DFT results

DFT-LDA gives orthorhombic CsAuS$_2$ [#63] a computed smallest direct gap of 1.347 eV.

HSE06+D3(BJ) gives monoclinic C$_4$Se$_6$ [#14] (pressure: 1 GPa) a computed smallest direct gap of 1.766 eV.

optB88-vdW gives rhombohedral Cd$_2$Zn$_2$SSe$_3$ [#160] a computed smallest direct gap of 0.676 eV.

HSE06 hybrid DFT gives orthorhombic CuAgC$_4$N$_6$ [#38] a computed smallest direct gap of 3.850 eV.

DD-RSH-CAM gives monoclinic Zn$_3$NCl$_2$I [#6] a computed smallest direct gap of 3.484 eV.

GW (G₀W₀@PBE) gives wurtzite MgS [#186] a computed smallest direct gap of 5.107 eV.

r2SCAN+SOC predicts that tetragonal LaNbO$_4$ [#88] ((001) plane strained biaxially by +1.6%) has a computed smallest direct gap of 4.672 eV. Measurements on unstrained LaNbO4 (monoclinic fergusonite, C2/c) find a band gap of 4.35 eV (powder, UV-vis diffuse reflectance).